Calculated properties

cubic SrTiO3 [Pm-3m] was studied in GW (G₀W₀@PBE), where its calculated bandgap energy equals 3.32 eV. When it is measured, the band gap is 3.2 eV (powder, photoelectrochemical photocurrent spectrum).
rhombohedral Na₄FeO₂F₃ [R3̄m, rhombohedral] was studied in r2SCAN+U, where its calculated bandgap energy equals 2.02 eV.
Within DD-r2SCANH with spin-orbit coupling, hexagonal yttrium tribromide [P6₃/m, hexagonal] is found to have a calculated bandgap energy of 4.94 eV.
G-phase Nb₆Co₁₆Si₇ was studied in r2SCAN, where its calculated bandgap energy equals 0.00 eV.
rhombohedral CsGeF₃ [R3m, rhombohedral] was studied in HSE06, where its calculated bandgap energy equals 5.18 eV.
fluorite calcium difluoride was studied in LDA, where its calculated bandgap energy equals 6.73 eV. As measured, it has a band gap of 12.5 eV.
Within PBEsol, monoclinic La₄GeC₄ [Cc, monoclinic] is found to have a calculated bandgap energy of 0.00 eV.
rhombohedral strontium tetrahydroborate [R3̄, rhombohedral] was studied in HSE06, where its calculated bandgap energy equals 7.36 eV.